Computed values

Measurements on ZnGeAs2 (I-42d) find a standard entropy of 150.7 J/(mol K). Calculations on chalcopyrite ZnGeAs2 (temperature: 300) with self-consistent phonons (a learned potential corrected by r2SCAN, on DFT's structure as the potential relaxed it when warm) yield a SCPH phonon free energy at room temperature using a machine-learned potential corrected to r2SCAN of -20.3 meV atom⁻¹, a vibrational entropy at 300 K by SCPH in a potential corrected to r2SCAN of 132.4 J/(mol K), a minimum T with no imaginary phonon modes (SCPH + r²SCAN-corrected MLIP) of 0.0 K and an anharmonicity measure σ^A at room temperature without zero-point motion (SCPH, r2SCAN-corrected potential) of 0.18. When PbS (Fm-3m) at ambient pressure is measured, the heat capacity is 11.83 cal/(mol K) (298 K). When PbS (NaCl type, Fm-3m) at ambient pressure is measured, the Grüneisen parameter is 2. When PbS (cubic, Fm-3m) at ambient pressure is measured, the linear thermal expansion coefficient is 19 10⁻⁶/K (single crystal) and the standard entropy is 91.3 J/(mol K) (298 K). Calculations on B1 PbS (pressurized to 1 GPa) with PBEsol yield an average linear thermal expansion coefficient at room temperature of 16.27 10⁻⁶/K, a thermodynamic Grüneisen parameter γth at room temperature of 1.986, a constant-pressure heat capacity (Cp) at room temperature of 49.60 J/(mol K) and a third-law entropy at 298.15 K of 86.96 J/(mol K). With PET-OMAD-S (machine-learned potential), we obtain for stannite ZnCu2GeS4 in I-42m, #121 a lowest zone-centre optic mode frequency (negative when imaginary) of 80.19 cm-1, an average linear thermal expansion coefficient at room temperature of 7.588 10⁻⁶/K, a thermodynamic Grüneisen parameter γth at room temperature of 0.911, a constant-pressure heat capacity (Cp) at room temperature of 181.28 J/(mol K) and a third-law entropy at 298.15 K of 242.24 J/(mol K). Experimentally, Mn2B (phase not stated) has a band gap of 0 eV (a metal, no gap) and a Sommerfeld coefficient of 13.761 mJ/(mol K²). With PBEsol+DMFT at 600 K with a fixed double counting, paramagnetic, we obtain for CuAl2-type Mn2B (double counting: fixed, kelvin: 600) a PM-state E_gap (DMFT) of 0.0 eV, an effective mass enhancement from dynamical mean-field theory of 1.8, a Sommerfeld parameter γ per f.u. in dynamical mean-field theory (DMFT) of 10.4 mJ/(mol K²), a largest long-lived local moment along one axis in paramagnetic DMFT of 0.6 Bohr magnetons and a largest unscreened (instantaneous) local moment along one axis within DMFT of 2.10 Bohr magnetons. With r2SCAN, harmonic, we obtain for Lu2IrH2 in I4/mmm an ω_upper/ω_lower of the lowest phonon gap (r2SCAN, 1 if none) of 5.82, a DFT-r2SCAN zero point energy of 95.3 meV atom⁻¹ and a r2SCAN phonon entropy Sph(298 K) of 125.0 J/(mol K). Calculations on Ru2ZnO4 in Fd-3m, #227 (double counting: following, kelvin: 600) with PBEsol+DMFT at 600 K yield a smaller of the magnetic-ion shares of the valence and conduction band edge states in DMFT, taken as 0 when no gap exists or a wide band sets it of 0.0 % and an electronic heat capacity coefficient by DMFT of 78.4 mJ/(mol K²). With PBEsol, we obtain for Ru3OsAl4 in Im-3m an average linear thermal expansion coefficient at room temperature of 7.755 10⁻⁶/K, a thermodynamic Grüneisen parameter γth at room temperature of 1.878, a constant-pressure heat capacity (Cp) at room temperature of 183.60 J/(mol K) and a third-law entropy at 298.15 K of 207.84 J/(mol K). With a learned potential, quasi-harmonic to first order, at constant pressure, on a structure that the potential relaxed and DFT didn't, we obtain for Ni2CoMgB2 in P6222, #180 a Cp at room temperature (MLIP) of 121.8 J/(mol K). Experimentally, Lu (P63/mmc) has a linear thermal expansion coefficient of 9.9 10⁻⁶/K (hcp, 297 K, polycrystal average), a linear thermal expansion coefficient of 4.8 10⁻⁶/K (in the basal plane, 295 K, CRC Handbook rare-earth table), a linear thermal expansion coefficient of 20.01 10⁻⁶/K (single crystal, along c, 300.8 K), a Grüneisen parameter of 1.15 (hcp) and a heat capacity of 26.86 J/(mol K) (298.15 K). Calculations on Lu in P63/mmc with PET-OMAD-S (machine-learned potential) yield a lowest zone-centre optic mode frequency (negative when imaginary) of 65.85 cm-1, an average linear thermal expansion coefficient at room temperature of 9.966 10⁻⁶/K, a basal-plane linear expansion coefficient α⊥ at room temperature of 8.380 10⁻⁶/K, an αc at room temperature of 13.14 10⁻⁶/K, a thermodynamic Grüneisen parameter γth at room temperature of 0.941 and a constant-pressure heat capacity (Cp) at room temperature of 24.80 J/(mol K). With PBEsol, harmonic, at constant volume, we obtain for SmLiS2 in R-3m, #166 a constant-volume heat capacity at 298 K (PBEsol, harmonic approximation) of 92.8 J/(mol K). Experimentally, NbC (Fm-3m) at ambient pressure has a heat capacity of 36.23 J/(mol K) (single crystal, 298 K) and a standard entropy of 8.9 cal/(mol K) (298 K). Experimentally, NbC (fcc, Fm-3m) at ambient pressure has a linear thermal expansion coefficient of 6.7 10⁻⁶/K. With LDA, we obtain for cubic NbC (pressurized to 6 GPa) an average linear thermal expansion coefficient at room temperature of 4.820 10⁻⁶/K, a thermodynamic Grüneisen parameter γth at room temperature of 1.835, a constant-pressure heat capacity (Cp) at room temperature of 36.60 J/(mol K) and a third-law entropy at 298.15 K of 33.32 J/(mol K). Experimentally, KF (Fm-3m) has a Grüneisen parameter of 1.45 (298.15 K, thermodynamic), a heat capacity of 49.04 J/(mol K) (298 K) and a standard entropy of 66.57 J/(mol K) (298 K). With PBEsol, we obtain for KF in Fm-3m a thermodynamic Grüneisen parameter γth at room temperature of 1.579, a constant-pressure heat capacity (Cp) at room temperature of 49.36 J/(mol K) and a third-law entropy at 298.15 K of 66.24 J/(mol K). Calculations on CsCl-type MgSc with PBEsol, harmonic yield an upper bound over lower bound of the lowest phononic bandgap from DFT-PBEsol (taken as 1 without a gap) of 1.17, a harmonic ZPVE at the GGA-PBEsol level of 33.2 meV atom⁻¹ and a vibrational entropy at 298 K (PBEsol) of 63.2 J/(mol K). Calculations on chalcopyrite InLiTe2 with PBEsol yield a constant-pressure heat capacity (Cp) at room temperature of 94.04 J/(mol K) and a third-law entropy at 298.15 K of 165.64 J/(mol K). With r2SCAN+rVV10, harmonic, we obtain for Lu2TeO6 in P21212, #18 an ω_upper/ω_lower of the lowest phonon gap (r2SCAN, 1 if none) of 1.03, a DFT-r2SCAN zero point energy of 67.7 meV atom⁻¹ and a r2SCAN phonon entropy Sph(298 K) of 184.5 J/(mol K). With PBEsol, we obtain for α2-GaTi3 (remark: doubtful: differences from other cells or methods may come from unequal k-meshes, smearings or other settings) a constant-pressure heat capacity (Cp) at room temperature of 93.04 J/(mol K) and a third-law entropy at 298.15 K of 111.76 J/(mol K). With a learned potential, harmonic, at constant volume, on a structure that the potential relaxed and DFT didn't, we obtain for WZr2Ge2 in P4/mbm, #127 (element: Ge) a harmonic vibrational heat capacity at T = 298 K using a machine-learning force field (MLFF) of 116.0 J/(mol K). With PET-OMat corrected by r2SCAN, by thermodynamic integration, we obtain for Ho2NiAl3 in R-3m a melting point of 1249 K, a ΔH_fus (DFT-corrected potential) of 103.2 kJ/mol and a ΔV_fus/V (interatomic potential with DFT correction) of 8.2 %. Calculations on Ti3HfH8 in I4/mmm, #139 with PET-OMAD-S (machine-learned potential) (remark: doubtful: it relaxed to a cell whose proportions differ from the given one's by over 8%) yield an average linear thermal expansion coefficient at room temperature of 5.990 10⁻⁶/K, a thermodynamic Grüneisen parameter γth at room temperature of 1.273, a constant-pressure heat capacity (Cp) at room temperature of 112.40 J/(mol K) and a third-law entropy at 298.15 K of 126.5 J/(mol K). With a learned potential, quasi-harmonic to first order, at constant pressure, on a structure that the potential relaxed and DFT didn't, we obtain for NiTi2Zr3Sb3 in P63/mcm, #193 a Cp at room temperature (MLIP) of 215.1 J/(mol K). Calculations on TiMgS3 in R-3, #148 with PBEsol yield a lowest zone-centre optic mode frequency (negative when imaginary) of 94.96 cm-1, an average linear thermal expansion coefficient at room temperature of 11.55 10⁻⁶/K, a thermodynamic Grüneisen parameter γth at room temperature of 1.372, a constant-pressure heat capacity (Cp) at room temperature of 113.95 J/(mol K) and a third-law entropy at 298.15 K of 136.90 J/(mol K). Calculations on Pb4SeS3 in Pm-3m, #221 with LDA yield an average linear thermal expansion coefficient at room temperature of 19.04 10⁻⁶/K, a thermodynamic Grüneisen parameter γth at room temperature of 2.313, a constant-pressure heat capacity (Cp) at room temperature of 201.68 J/(mol K) and a third-law entropy at 298.15 K of 365.68 J/(mol K). Calculations on cubic perovskite SrCrO3 in Pm-3m (double counting: following, kelvin: 600) with PBEsol+DMFT at 600 K yield a smaller of the magnetic-ion shares of the valence and conduction band edge states in DMFT, taken as 0 when no gap exists or a wide band sets it of 0.0 % and an electronic heat capacity coefficient by DMFT of 26.0 mJ/(mol K²). With a learned potential, quasi-harmonic to first order, at constant pressure, on a structure that the potential relaxed and DFT didn't, we obtain for YAl6SiP8 in P3m1 a Cp at room temperature (MLIP) of 334 J/(mol K).